## HfZr₃N [Cm, #8]
r2SCAN results
energy above hull: 45 meV/atom
cohesive energy: 6.44 eV/atom
states at Fermi level: 0.41 per eV per atom
unenhanced Sommerfeld coefficient: 4.80 mJ/(mol K²)
density: 8.00 g/cm³
formation energy with spin-orbit coupling: -0.797 eV/atom

## TbNiZn11 [C2/m]
r²SCAN, harmonic results
vibrational entropy at 298 K by r2SCAN: 485 J/(mol K)
highest phonon at Γ without the LO shift by r2SCAN: 277 cm⁻¹
most imaginary phonon (negative, or 0 if there is none) by r2SCAN: 0 cm⁻¹
lowest optical phonon at Γ (negative if imaginary) by r2SCAN: 78 cm⁻¹
mean phonon frequency by r2SCAN: 139 cm⁻¹
zero-point energy by r2SCAN: 25.9 meV per atom

## CoPdPt2N [P4/mmm], on the lattice of CoPdNi2N
PBEsol+DMFT results
electronic heat capacity coefficient γ: 35.385 mJ/(mol K²)

## Zr₄TiBi [C2/c, #15]
r2SCAN results
energy above hull: 113 meV/atom
cohesive energy: 5.06 eV/atom
states at Fermi level: 1.01 per eV per atom
unenhanced Sommerfeld coefficient: 14.28 mJ/(mol K²)
density: 7.45 g/cm³
formation energy with spin-orbit coupling: -0.089 eV/atom

## La₄Ni₂Ru [I-42d, #122]
r2SCAN results
energy above hull: 43 meV/atom
cohesive energy: 4.72 eV/atom
states at Fermi level: 0.30 per eV per atom
unenhanced Sommerfeld coefficient: 4.97 mJ/(mol K²)
density: 7.29 g/cm³

## Ti₅Ru₆As, film with its surfaces parallel to the (001) planes, about 13 Å thick (on the ordered crystal's own axes), with V for the outermost Ti
PBEsol+DMFT results
electronic heat capacity coefficient γ: 30.86 mJ/(mol K²)

## Y₃Rh₃Ga₈ [Immm, #71]
r2SCAN results
isochoric heat capacity (50 K): 109 J/(mol K)
isochoric heat capacity (100 K): 239 J/(mol K)
isochoric heat capacity (200 K): 315 J/(mol K)
isochoric heat capacity (298 K): 333 J/(mol K)
isochoric heat capacity (600 K): 344 J/(mol K)
isochoric heat capacity (1000 K): 347 J/(mol K)

## TiNb2Mn3 [P4/mmm], +1% uniaxial strain along [100], other dimensions held
PBEsol+DMFT results
electronic heat capacity coefficient γ: 20.766 mJ/(mol K²)

## CuFeO(PO₄) [Pnma, #62]
r²SCAN+U results
vibrational entropy (50 K): 6.4 J/(mol K)
vibrational entropy (100 K): 30.4 J/(mol K)
vibrational entropy (200 K): 85.6 J/(mol K)
vibrational entropy (298 K): 134.4 J/(mol K)
vibrational entropy (600 K): 245.6 J/(mol K)
vibrational entropy (1000 K): 340.0 J/(mol K)

## NbFe5Al4 [P4/mmm]
r2SCAN results
energy above hull: 131 meV/atom
cohesive energy: 4.57 eV/atom
states at Fermi level: 0.37 per eV per atom
unenhanced Sommerfeld coefficient: 8.7 mJ/(mol K²)
density: 6.19 g/cm³

## Ba₃Au₄ [Cmcm, #63]
r2SCAN results
energy above hull: 40 meV/atom
cohesive energy: 3.59 eV/atom
states at Fermi level: 0.62 per eV per atom
unenhanced Sommerfeld coefficient: 10.15 mJ/(mol K²)
density: 9.27 g/cm³
formation energy with spin-orbit coupling: -0.743 eV/atom

## B1-MoN [Fm-3m]
PBEsol+DMFT results
electronic heat capacity coefficient γ: 4.920 mJ/(mol K²)

## CoPdNi₅ [R3m, #160]
PBEsol+DMFT results
electronic heat capacity coefficient γ: 123.34 mJ/(mol K²)

## Y₃IrS₂ [I4/mmm, #139]
r2SCAN results
energy above hull: 55 meV/atom
cohesive energy: 5.99 eV/atom
states at Fermi level: 0.63 per eV per atom
unenhanced Sommerfeld coefficient: 8.94 mJ/(mol K²)
density: 6.48 g/cm³
formation energy with spin-orbit coupling: -1.743 eV/atom

## Gd₃GaCl₃ [Pm-3m, #221]
r²SCAN+rVV10 results
energy above hull: 8 meV/atom
cohesive energy: 4.61 eV/atom
states at Fermi level: 0.22 per eV per atom
unenhanced Sommerfeld coefficient: 3.57 mJ/(mol K²)
density: 5.95 g/cm³

## Cu₃TiTe₂Se₂ [Cmm2, #35]
r2SCAN results
energy above hull: 18 meV/atom
cohesive energy: 3.77 eV/atom
states at Fermi level: 0.71 per eV per atom
unenhanced Sommerfeld coefficient: 13.44 mJ/(mol K²)
density: 5.62 g/cm³
formation energy with spin-orbit coupling: -0.518 eV/atom

## Pt2SnSi [Pmmn]
r2SCAN results
energy above hull: 32 meV/atom
cohesive energy: 5.44 eV/atom
states at Fermi level: 0.31 per eV per atom
unenhanced Sommerfeld coefficient: 2.88 mJ/(mol K²)
density: 12.41 g/cm³
formation energy with spin-orbit coupling: -0.587 eV/atom

## TiTaPdPt [P4mm, #99]
r2SCAN results
energy above hull: 102 meV/atom
cohesive energy: 6.21 eV/atom
states at Fermi level: 0.51 per eV per atom
unenhanced Sommerfeld coefficient: 4.80 mJ/(mol K²)
density: 13.68 g/cm³
formation energy with spin-orbit coupling: -0.598 eV/atom

## Hf2Ni2Sn [P4/mbm]
r2SCAN results
energy above hull: 41 meV/atom
cohesive energy: 5.63 eV/atom
states at Fermi level: 0.37 per eV per atom
unenhanced Sommerfeld coefficient: 4.40 mJ/(mol K²)
density: 11.82 g/cm³
formation energy with spin-orbit coupling: -0.570 eV/atom

## Ca3PtP2 [Pnma]
HSE06, harmonic, at constant volume results
harmonic heat capacity at 298 K by HSE06: 139.8 J/(mol K)

## Ag₂Al₂TeS₃ [C2, #5]
r2SCAN results
vibrational entropy (50 K): 49.6 J/(mol K)
vibrational entropy (100 K): 111.2 J/(mol K)
vibrational entropy (200 K): 206.4 J/(mol K)
vibrational entropy (298 K): 274.4 J/(mol K)
vibrational entropy (600 K): 405.6 J/(mol K)
vibrational entropy (1000 K): 505.6 J/(mol K)

## Ag₃AsS₄ [Pmn2₁, #31]
harmonic phonons in HSE06 (as a correction to r²SCAN's) results
vibrational entropy at 298 K by HSE06: 308.8 J/(mol K)
harmonic heat capacity at 298 K by HSE06: 184.0 J/(mol K)
ratio of the lowest phonon gap's upper edge to its lower (1 if there is no gap) by HSE06: 1.12
highest phonon at Γ without the LO shift by HSE06: 407 cm⁻¹
most imaginary phonon (negative, or 0 if there is none) by HSE06: 0 cm⁻¹
lowest optical phonon at Γ (negative if imaginary) by HSE06: 30 cm⁻¹

## NiSi [Pmmn, #59]
r²SCAN+DMFT at 600 K with a fixed double counting, paramagnetic results
paramagnet's gap by DMFT: 0.0 eV
mass enhancement by DMFT: 1.11
electronic heat capacity coefficient γ by DMFT, per formula unit: 1.2 mJ/(mol K²)
largest instantaneous local moment along one axis by DMFT: 0.94 μB
paramagnet's largest lasting local moment along one axis by DMFT: 0.02 μB
experimental value: NiSi (Pnma): band gap = 0 eV (metallic, no gap), Sommerfeld coefficient = 1.73 mJ/(mol K²)

## V₅Al₂ [C2/m, #12]
r2SCAN results
energy above hull: 88 meV/atom
cohesive energy: 4.56 eV/atom
states at Fermi level: 0.58 per eV per atom
unenhanced Sommerfeld coefficient: 9.52 mJ/(mol K²)
density: 5.18 g/cm³

## corkite (PbFe₃(PO₄)(SO₄)(OH)₆)
r²SCAN+U results
isochoric heat capacity (50 K): 62 J/(mol K)
isochoric heat capacity (100 K): 156 J/(mol K)
isochoric heat capacity (200 K): 294 J/(mol K)
isochoric heat capacity (298 K): 385 J/(mol K)
isochoric heat capacity (600 K): 515 J/(mol K)
isochoric heat capacity (1000 K): 575 J/(mol K)

## Ti3Co13 [P-6m2], at 16 GPa
PBEsol+DMFT results
electronic heat capacity coefficient γ: 99.44 mJ/(mol K²)

## Sr2Co(BO3)2 [C2/m]
r²SCAN+U results
vibrational entropy (50 K): 12 J/(mol K)
vibrational entropy (100 K): 53 J/(mol K)
vibrational entropy (200 K): 138 J/(mol K)
vibrational entropy (298 K): 206 J/(mol K)
vibrational entropy (600 K): 356 J/(mol K)
vibrational entropy (1000 K): 485 J/(mol K)

## Cu2NiSiS4 [Fmm2]
r2SCAN results
energy above hull: 11 meV/atom
cohesive energy: 4.15 eV/atom
states at Fermi level: 0.19 per eV per atom
unenhanced Sommerfeld coefficient: 3.68 mJ/(mol K²)
density: 4.08 g/cm³

## MgO [F-43m]
r²SCAN, harmonic, at constant volume results
harmonic heat capacity at 298 K by r2SCAN: 36.0 J/(mol K)
experimental value: MgO (periclase, Fm-3m): heat capacity = 37.15 J/(mol K) (298 K)

## HfCoPt₂ [I4/mmm, #139]
r2SCAN results
energy above hull: 43 meV/atom
cohesive energy: 6.45 eV/atom
states at Fermi level: 0.41 per eV per atom
unenhanced Sommerfeld coefficient: 3.84 mJ/(mol K²)
density: 16.99 g/cm³
formation energy with spin-orbit coupling: -0.831 eV/atom

## SrCa₂Zn₂Ga₂ [R-3m, #166]
r2SCAN results
energy above hull: 20 meV/atom
cohesive energy: 2.50 eV/atom
states at Fermi level: 0.37 per eV per atom
unenhanced Sommerfeld coefficient: 6.09 mJ/(mol K²)
density: 4.06 g/cm³

## PdCuP₂ [P-3m1, #164]
PBEsol+DMFT results
electronic heat capacity coefficient γ: 4.612 mJ/(mol K²)